DFT results

r2SCAN+rVV10 gives C₁₃H₁₆AgBrN₂ (P-1, No. 2) an elastic constant C44 of 6.1 GPa, an elastic constant C55 of 6.1 GPa, an elastic constant C66 of 5.1 GPa, an elastic constant C14 of -1.7 GPa, an elastic constant C15 of 0.5 GPa and an elastic constant C16 of -0.7 GPa.

r2SCAN+rVV10 gives amorphous In₀.₃₂Sn₀.₂₈Zn₀.₂Zr₀.₂O₁.₆₄ (remark: a learned potential made the glass) an average In Born effective charge Z* of 3.35 e, an average O Born effective charge Z* of -2.22 e, an average Sn Born effective charge Z* of 4.04 e, an average Zn Born effective charge Z* of 2.23 e and an average Zr Born effective charge Z* of 4.91 e.

rev-vdW-DF2 predicts that TaMoW2Se8 (Pmm2) has a ΔH_f of -0.64 eV per atom.

DFT-r2SCAN gives SrPd₂As₂ (I4/mmm, No. 139) an imaginary dielectric function ε_2 (interband only) at 3 eV of 7.9 and an imaginary dielectric function ε_2 (interband only) at 5 eV of 6.6.

DFT-r2SCAN gives Mg₃BeGa₅ (Pnma, No. 62) a ΔH_f of -0.07 eV per atom.

DFT-r2SCAN predicts that Al₂MoO₆ (P4₂/mnm, No. 136) has a mean Bader effective charge Q_B of Al of 2.60 e, a mean Bader effective charge Q_B of Mo of 2.96 e and a mean Bader effective charge Q_B of O of -1.36 e.

r2SCAN+rVV10 predicts that bilayer GeSe has a reversible work of separation per unit interface area of 0.453 J/m^2, a tangential stiffness of 29.2 GPa/nm and a vdW gap between facing atomic planes of 2.79 Å.

r2SCAN+rVV10 shifted to the HSE06 gap gives C₁₄H₈S₂ (P2₁/c, No. 14) a n(589 nm) at 7° from c of 1.75, a refractive index along the b axis at 589 nm of 2.12 and a refractive index nearly perpendicular to (100) at a wavelength of 589 nm of 2.53.

AM05 gives CrPt3 (P63/mmc) (spins parallel) a largest local spin magnetic moment μ_spin of 2.282 μ_B. When CrPt3 (Pm-3m) is measured, the ordered moment is 2.88 μB (for Cr, polarized neutron diffraction).

DFT-r2SCAN predicts that the (011) ZrTa₂C₃ surface (Immm, No. 71) (C-terminated, with Ta, C and Ta beneath) has a WF of 5.30 eV.

r2SCAN+rVV10 predicts that the (010) ordered InTe₀.₇₅Se₀.₂₅ surface (P2/c, No. 13) (In₂TeSe-terminated, with In₂Te₂ beneath) has an isotropic part of the surface stress tensor (positive for tension) of 0.7 N/m.

PBE0 gives the complex formed by substitutional Al on the B site and a N vacancy defect (Al_B–Vac_N) in h-BN a (+/0) thermodynamic transition level above the valence band edge of 3.12 eV.

DFT-r2SCAN predicts that Zr2TiNi2 (P4/mbm) has a zirconium electric field gradient (V_zz) of 1.68 ×10²¹ V/m², an EFG asymmetry (Zr) of 0.35, a size of the Zr NMR quadrupolar coupling C_Q of 7.16 MHz, a highest ν_NQR(Zr) of 2.10 MHz, a titanium electric field gradient (V_zz) of 1.56 ×10²¹ V/m² and an EFG asymmetry (Ti) of 0.03.

DFT-r2SCAN predicts that NiIrCu₂ (C2/m, No. 12) has a ρλ figure of merit along the worst transport axis of 18.7 ×10⁻¹⁶ Ω m².

DFT-r2SCAN gives Ti₅CoSn₃ (P6₃/mcm, No. 193) a magnitude of the spin contribution to the titanium magnetic moment in the presence of SOC of 0.23 μ_B, a magnitude of the spin contribution to the cobalt magnetic moment in the presence of SOC of 1.67 μ_B and a total spin magnetic moment with spin-orbit coupling of 0.18 μB per formula unit.

r2SCAN+rVV10 with HSE06 band edges predicts that a P4mm BaTiO₃(110)/Fd-3m MgAl₂O₄(110) junction has a valence band offset E_v(BaTiO₃) − E_v(MgAl₂O₄) of 0.512 eV and a conduction band offset E_c(BaTiO₃) − E_c(MgAl₂O₄) of -3.47 eV.